DFT results

According to r2SCAN0, β-beryllium iodide has a volume of 35.4 Å³/atom. When it is measured, the volume is 33.01 Å³/atom (diffraction).
At the r2SCAN+rVV10 level, tetragonal MgAl$_{2}$Se$_{4}$ [#121] (evaluated at temperature T = 300 K) shows a lattice thermal conductivity within one 100 nm grain (a) of 8.6 W/(m K), a lattice thermal conductivity within one 100 nm grain (b) of 8.6 W/(m K) and a lattice thermal conductivity within one 100 nm grain (c) of 3.2 W/(m K).
At the r2SCAN+U level, triclinic Na$_{2}$Ce$_{2}$TiSiO$_{6}$(CO$_{3}$)$_{2}$ [#2] shows a magnetisation of 0.096 T.
At the r2SCAN level, rhombohedral Pd$_{6}$PtSn$_{12}$ [#148] shows a mean Bader basin volume (Pd) of 22.6 Å³, a mean Bader basin volume (Pt) of 27.1 Å³ and a mean Bader basin volume (Sn) of 23.9 Å³.
According to r2SCAN, Fe3CoNi6 [P21/m] has a net moment of 1.49 μB/atom.
At the r2SCAN level, orthorhombic BaCuScTe$_{3}$ [#63] shows a band edge's slope at 300 K (conduction edge at a fixed lattice) of -0.08 meV/K, a band edge's zero point shift (conduction edge at a fixed lattice) of -28 meV and a band edge's shift at 300 K (conduction edge at a fixed lattice) of -44 meV.
According to r2SCAN+rVV10, a SnSe$_{2}$/BiTeCl heterobilayer has a binding energy of 10.2 meV/Å², a spacing of 3.41 Å and an interface dipole of 0.0111 eV.
At the r2SCAN shifted to the HSE06 gap level, K2Cr2US6 [C2/m] shows a refractive index at long wavelengths of 2.34, an electronic permittivity of 5.46, a refractive index at 589 nm of 2.54, a birefringence at long wavelengths of 0.316, a birefringence at 589 nm of 0.543 and an onset of direct absorption at 1 per μm of 1.97 eV.
At the r2SCAN level, monoclinic Gd$_{5}$Ru$_{2}$ [#15] shows a field gradient Vzz (Ru) of 5.41 ×10²¹ V/m², a field gradient's asymmetry (Ru) of 0.94, a quadrupole coupling size (Ru) of 60.1 MHz and a highest NQR line (Ru) of 16.1 MHz.
According to r2SCAN+SOC, Pd substituting for Ag (next to 3 In and 6 Sr) in trigonal SrAgIn [#157] (1/9 substitution) (remark: doubtful: it includes the strain energy of another functional's geometry) has a substitution energy of -0.77 eV.
At the r2SCAN level, hexagonal TmMn$_{6}$Si$_{6}$ [#191] shows a bulk modulus of 160 GPa.
According to HSE06, a vacant O site in glassy La$_{2}$Hf$_{2}$O$_{7}$ (remark: this method missed its lab check; a learned potential made the glass; only 3 of 6 sites gave a value) has a standard deviation over sites of the vertical level above valence band (charge -1 to -2) of 0.11 eV.
At the HSE06 + SOC level, p-type conduction in trigonal BiGeTe$_{3}$ [#162] shows a Seebeck coefficient at 900 K (doping 1e+18 per cm³) of -51 μV/K, a Seebeck coefficient at 900 K (doping 1e+19 per cm³) of 90 μV/K, a Seebeck coefficient at 900 K (doping 1e+20 per cm³) of 215 μV/K and a Seebeck coefficient at 900 K (doping 1e+21 per cm³) of 87 μV/K.
At the QSGW level, cubic Sr$_{2}$AuSb [#225] shows a least direct gap by QSGW of 1.27 eV.
At the r2SCAN+rVV10 shifted to the HSE06 gap level, monoclinic RbKGeSe$_{2}$S [#12] shows an onset of direct absorption at 1 per μm of 3.21 eV, a theoretical onset above band gap of 0.45 eV, an onset of direct absorption at 10 per μm of 3.80 eV, a direct absorption at 589 nm of 0.00 per μm and an efficiency of an ideal solar cell 0.5 μm thick by direct absorption of 2.6 %.
According to r2SCAN, tetragonal Sr$_{2}$Au$_{3}$Ga$_{4}$Sn [#115] has an energy of formation of -0.59 eV/atom.
According to r2SCAN+U, orthorhombic Sr$_{3}$NiO$_{4}$ [#47] has a density of 5.38 g/cm³ and an energy above competing phases of 36 meV/atom.
At the r2SCAN+rVV10 level, GeSi4C [P3m1] shows a density of states within about 0.4 eV of the Fermi level of 0.214 states/eV per atom.
At the HSE06 level, a vacant O site in monoclinic Ba$_{2}$ZnO$_{3}$ [#15] (Wyckoff 4e, x = 0, y = 0.0, z = 0.25) (remark: further charges may be stable) shows a transition level above valence band (+2/+1) of 2.18 eV, a transition level below conduction band (+2/+1) of 2.23 eV, a transition level above valence band (+1/0) of 2.35 eV and a transition level below conduction band (+1/0) of 2.06 eV.
At the r2SCAN level, orthorhombic CoGa$_{2}$O$_{6}$ [#58] shows a density of states within about 0.4 eV of the Fermi level of 0.372 states/eV per atom, a spin polarisation near the Fermi level of -98.29 % and a largest spin moment on one atom of 1.010 μB.
According to PBEsol, trigonal Sr$_{3}$NiAs$_{2}$O$_{9}$ [#164] has an energy of formation of -2.00 eV/atom.
According to HSE06, C on N's site in amorphous Si3N4 (mean over sites) (remark: this method failed its lab check in oxides; a learned potential made the glass) has a transition level above valence band (+1/0) of 1.52 eV, a transition level below conduction band (+1/0) of 2.69 eV, a transition level above valence band (0/-1) of 1.69 eV, a transition level below conduction band (0/-1) of 2.51 eV, a transition level above valence band (+1/-1) of 1.61 eV and a transition level below conduction band (+1/-1) of 2.60 eV.
At the PBEsol level, rhombohedral GaAl$_{3}$BAs$_{5}$ [#160] (biaxially strained by -2.25% in the (0001) plane, cell otherwise fixed) shows a lowest optical phonon at the zone centre (negative if imaginary) of 45.38 cm⁻¹.
According to r2SCAN+rVV10 with HSE06 band edges, a film of MgO (100) on MgGeP$_{2}$ (101) has a valence offset (film less substrate) of -2.43 eV and a conduction offset (film less substrate) of 2.18 eV.